## Fe6Mn [C2/m], +3% uniaxial strain along [010], other dimensions held
MACE-MPA-0 (machine-learned potential) results
remark: not the ground state
strain energy: 5.593 meV/atom
axial stress under uniaxial loading (tensile positive): 5.191 GPa

## Sn2TiSc3N2 [P3m1], +0.8% biaxial strain in the (0001) plane
r2SCAN results
lattice constant a: 3.272 Å
c-axis length: 14.17 Å
calculated density: 5.664 g cm⁻³
mean nearest-neighbour (NN) spacing: 2.409 Å
shortest N–neighbor distance in the first coordination shell: 2.166 Å
first-shell N bond distance (max.): 2.235 Å

## InRhLa [P-62m], neutral La-site vacancy
r2SCAN results
change in net magnetic moment per vacancy: 0.00 μ_B

## monolayer GaS on Pd(111)
r2SCAN+rVV10 results
rigid work of separation: 1.14 J/m²
sheet-to-surface distance: 2.22 Å
work function Φ of the contact: 5.36 eV
E_vac(with sheet) − E_vac(without sheet): -0.677 eV

## Cs2Sr(SeO3)2 [R-3m]
r2SCAN results
abs(CQ) for Sr: 18.6 MHz
highest NQR transition frequency for Sr: 3.10 MHz
selenium electric field gradient (Vzz): -32.8 ×10²¹ V/m²
asymmetry parameter of the electric field gradient at Se: 0.00
oxygen electric field gradient (Vzz): 13.5 ×10²¹ V/m²
asymmetry parameter of the electric field gradient at O: 0.10

## AuNiBaP [P4/nmm]
r2SCAN results
enthalpy of formation: -0.80 eV per atom

## Zr2Sc4C3S3 [C2/c]
HSE06 results
calculated band-gap energy: 0.00 eV

## potassium lutetium sulfide (10-14) grown on tetragonal barium titanate (210)
r2SCAN+rVV10 with HSE06 band edges results
valence band offset ΔEv (positive if lower in the substrate): 1.26 eV
conduction band offset ΔEc (positive if lower in the substrate): 1.26 eV

## Ag5Pt2La4 [P2/m]
r2SCAN results
absorption cross section per unit volume of a small sphere in water from 400 to 700 nm: 25 μm²/μm³
absorption cross section per unit volume of a small sphere in water from 700 to 1350 nm: 6.4 μm²/μm³

## Na2OsZnC6N6 [Fm-3m]
HSE06 results
calculated minimum vertical band gap: 3.942 eV
median ħω of optical transitions: 9.429 eV

## CrTi3HfC5 [R3m]
r2SCAN results
calculated band-gap energy: 0.00 eV

## Li2O [Fm-3m]
PET-OMATPES (a learned potential that was trained on r2SCAN), at its own relaxed structure and not DFT's results
atomic volume: 7.9 Å^3/atom
measured: volume = 8.26 Å³/atom (diffraction)

## Cr2S3Se [P3m1]
rVV10 results
remark: without LO-TO splitting
top zone-centre optical mode: 476 cm⁻¹

## ZrTh2Sr3P6 [C2/m]
HSE06 results
calculated band-gap energy: 0.50 eV

## CuCoP [P4/nmm]
r2SCAN results
calculated band-gap energy: 0.00 eV

## Au2Cs3Br [Immm]
r2SCAN shifted to the HSE06 gap results
index of refraction along a at a wavelength of 589 nm: 2.04
refractive index at 589 nm for light polarized along b: 2.05
c-axis refractive index at 589 nm: 2.03

## Sn4RhLa2 [Amm2], (010) slab, 9.2 Å film
r2SCAN results
N(E) within ~0.2 eV of EF: 0.552 states/eV per atom

## La2IrZn [P21/m]
r2SCAN results
reflectivity at 450 nm: 44 %
reflectivity at 550 nm: 46 %
reflectivity at 633 nm: 54 %
reflectivity at 650 nm: 55 %

## CaCd2As2(0001) grown on hexagonal molybdenum disulfide (0001)
r2SCAN+rVV10 results
work of separation: 0.516 J/m²
minimum atom–atom distance between film and substrate: 2.76 Å
interfacial dipole: -0.965 eV

## YNi4In3O14 [R-3m]
r2SCAN+U results
calculated band-gap energy: 1.19 eV

## TiZrO4 [I4_1md], (110) slab, 9.4 Å film
PBEsol results
E_surf: 0.92 J/m²

## AgGe5Te6 [C2/m]
r2SCAN+rVV10 results
mean Ag Bader volume: 20.2 Å3
mean Ge Bader volume: 19.7 Å3
mean Te Bader volume: 31.5 Å3

## chalcopyrite CuAlS2 [I-42d], bands: hse06, direction: fastest, kelvin: 300, field: 100, length: 50
ensemble Monte Carlo (on r2SCAN's valleys corrected by HSE06) results
electron vd,max: 1.27 10⁷ cm/s
applied field needed to bring electrons to 90% of their highest drift velocity: 49 kV/cm
electron drift velocity reduction from E_peak to 2E_peak: 8 %
electron drift velocity at 100 kV/cm: 1.27 10⁷ cm/s
average electron energy at 100 kV/cm: 0.180 eV
transient electron drift velocity averaged over the initial 50 nm at 100 kV/cm: 1.48 10⁷ cm/s

## Mn2Ag5F12 [C2/m]
r2SCAN+U results
E_hull: 50 meV/atom
calculated density: 5.29 g cm⁻³

## cementite-type Pd3Si
r2SCAN results
atomic volume: 14.5 Å^3/atom

## Ga3Pt12Mo [P4/mmm]
r2SCAN results
atomic volume: 15.1 Å^3/atom

## BeMgSi2As4 [I-4]
PBEsol results
softest optical mode frequency at q = 0 (negative if unstable): 84.64 cm⁻¹

## Hg3ZnMg2Se3Te3 [Cm]
HISS results
atomic volume: 29.9 Å^3/atom

## CsZr2As3O12 [R-3c]
r2SCAN results
ωLO,max: 995 cm⁻¹

## Ag3Pt5 [Cmmm]
EAM (force field) results
atomic volume: 15.2 Å^3/atom

## Au2SnF8 [P-1], (01-1) surface, ending in F over F and F, from the bulk band edges
r2SCAN+rVV10 results
conduction band minimum below the vacuum level: 7.21 eV

## ZnAgYCa [P4mm]
r2SCAN results
remark: metallic, and in good metals electrons carry most of the heat
electronic thermal conductivity κe at room temperature estimated using the Wiedemann-Franz law: 23 W/mK
B/G ratio: 1.87
longitudinal wave velocity: 4.03 km/s
sound velocity vT (shear mode): 2.25 km/s
Debye sound velocity vD: 2.51 km/s
Debye temperature θD: 259 K
amorphous limit of the lattice thermal conductivity: 0.57 W/mK